First-principles data

HSE06 hybrid DFT gives K2SrP2O7 (#14) a calculated minimum direct band gap of 6.70 eV and a calculated E_gap with SO coupling of 6.70 eV.
r2SCAN + SOC predicts that Ca10(PO4)6Te (#147) has a SOC-induced valence-band spin splitting of 0.00 meV, an α (VB spin splitting) of 0.00 eV Å, a magnitude of the conduction-band spin splitting of 0.00 meV and a spin-splitting coefficient α for conduction electrons of 0.00 eV Å.
r2SCAN meta-GGA gives CdAsP (I212121) a Froehlich coupling parameter of the electron polaron of 0.462, a binding energy of the electron polaron of 7.7 meV, an electron polaron effective mass of 0.29 mₑ and an effective longitudinal optical phonon frequency of 17 meV.
r2SCAN+rVV10 gives F-43m indium arsenide (100) on top of F-43m indium phosphide (100), fit 2 a shortest interatomic distance across the interface of 2.55 Å.
DFT (PBEsol) predicts that In5GaAs2P4 (#5) has a frequency of the lowest Γ-point optical mode (negative values denote imaginary frequencies) of 57.14 cm⁻¹.
HSE06 + SOC predicts that Sr2ZnPN (#11) has a σ/τ (undoped, 900 K) of 0.00038 ×10¹⁸ per Ω m s.
DFT-LDA predicts that Cs2TaOBr5 (I4mm) has a directionally averaged hole effective mass (harmonic mean) of 0.859 mₑ.
r2SCAN+rVV10 predicts that a-(SiO2)0.621(Bi2O3)0.242(HfO2)0.137 (remark: a learned potential made the glass) has a mass density of 5.85 g/cm^3.
r2SCAN meta-GGA gives Y3NbO7 (C2221) (at 300 K) a lattice thermal conductivity κL in the a direction of 2.0 W/m·K, a lattice contribution to the b-axis thermal conductivity of 2.0 W/m·K and a lattice thermal conductivity along the c axis of 2.8 W/m·K.
r2SCAN+rVV10 gives germanium diphosphide (#55) (300 K) a cubic force at classical thermal amplitudes (% of harmonic) of 14, a percentage contribution of four-phonon processes to the scattering of heat-carrying phonons of 6 and a percentage of lattice thermal conductivity from wave-like tunnelling of 0.00.
r2SCAN+rVV10 gives zinc pertechnetate (#164) a number of electrons in occupied 3d states per Zn atom of 9.9, a Zn 3d-band center vs. VBM (occupied states) of -3.55 eV, a number of electrons in occupied 4d states per Tc atom of 4.2, a Tc 4d-band center vs. VBM (occupied states) of -4.36 eV, a number of electrons in occupied 2p states per O atom of 4.7 and an O 2p-band center vs. VBM (occupied states) of -2.01 eV.
r2SCAN meta-GGA gives BaHf(BO3)2 (R-3c) a net magnetic moment μ of 0.00 μB/atom.
r2SCAN+D3(BJ)+SOC predicts that a nanosheet of Hf2PtSe3Te3 (#8) (2-layer-thick film) (remark: doubtful: the cells may differ in a second way, such as a distortion that only some of them made, so their differences needn't come from the stated change) has an E_vac − E_CBM of 4.39 eV.
r2SCAN+rVV10 shifted to the HSE06 gap predicts that potassium scandium plutonium chloride (KScPuCl6) (#163) has a direct absorption edge (α = 10 μm⁻¹) of 1.13 eV and an ideal solar conversion efficiency of a 0.5 micron thick PV cell without phonon-assisted absorption of 24.3 %.
Measurements on C5H8Cl8Nb2O5 (P21/c) find a = 8.894, b = 15.213, c = 13.651 Å (173 K, X-ray diffraction, on the paper's own axes). r2SCAN+D3(BJ) predicts that C5H8Cl8Nb2O5 (#14) has a length of lattice vector a of 8.852 Å, a lattice parameter b of 15.22 Å, a unit cell dimension c of 13.59 Å, a ρ of 2.311 g/cm^3, an average distance from each atom to its closest neighbor of 1.565 Å and an angle β between the conventional lattice vectors a and c of 104.2 deg.
HSE06 + SOC predicts that electron carriers in Ba2Sr(AsO4)2 (#166) has a (PF/τ)_max (300 K) of 2.6 ×10¹⁰ W/(m K² s), a (PF/τ)_max (600 K) of 7.3 ×10¹⁰ W/(m K² s) and a (PF/τ)_max (900 K) of 13 ×10¹⁰ W/(m K² s).
HSE06 hybrid DFT predicts that PbLaO2(NO3) (#8) has a calculated minimum direct band gap of 3.47 eV, a calculated E_gap with SO coupling of 3.37 eV and a calculated smallest direct gap including spin–orbit coupling (SOC) of 3.49 eV.
HSE06 hybrid DFT gives tin hafnium oxide (Sn2HfO4) (#135) a ρ of 6.572 g/cm^3, an average distance from each atom to its closest neighbor of 2.103 Å, a length of lattice vector a of 8.782 Å, a unit cell dimension c of 6.289 Å and an avg. NN distance at the Hf site (6 neighbors) of 2.092 Å.
Boltzmann equation in r2SCAN+rVV10 gives Zn2TeSe (#115) a ratio of coherence conductivity κc to total lattice thermal conductivity κL at room temperature (BTE with the r2SCAN functional) of 0.44 %, a κL,max/κL,min at room temperature (r2SCAN, BTE) of 1.09, a smallest eigenvalue of the κL tensor at room temperature (r2SCAN-BTE) of 12.38 W/m·K, an average frequency-normalised phonon linewidth at room temperature (Boltzmann transport, r2SCAN) of 1.12 %, a mean κ_lat at room temperature obtained by solving the phonon Boltzmann equation with r2SCAN force constants of 13.10 W/m·K and an average κ_lat (r2SCAN+vdW, 300 K, grain size 20 nm) of 3.03 W/m·K.
r2SCAN meta-GGA predicts that Ca2OTe (#129) has an rms vibrational amplitude of calcium along a single axis at T = 298 K of 0.107 Å, an rms vibrational amplitude of oxygen along a single axis at T = 298 K of 0.095 Å and an rms vibrational amplitude of tellurium along a single axis at T = 298 K of 0.102 Å.
r2SCAN meta-GGA predicts that intermetallic Fe4Co3 (#139) has a compression modulus of 198 GPa.
HSE06 hybrid DFT gives intermetallic TiPt2In (#225) (in the TiNi2In lattice) a calculated electronic band gap of 0.00 eV.
r2SCAN meta-GGA predicts that titanium cobalt nickel silicide (Ti3Co2NiSi3) (#8) (-0.75% (001) biaxial strain) has a D(E) averaged from about 0.2 eV below to about 0.2 eV above EF of 0.491 states/eV per atom, an energy relative to the unstrained structure of 1.272 meV/atom and an avg. in-plane stress (+ = tension) of -1.851 GPa.
r2SCAN meta-GGA gives CsSb2F7 (C2/c) an elastic shear modulus of 10 GPa and a Young's modulus of elasticity of 25 GPa.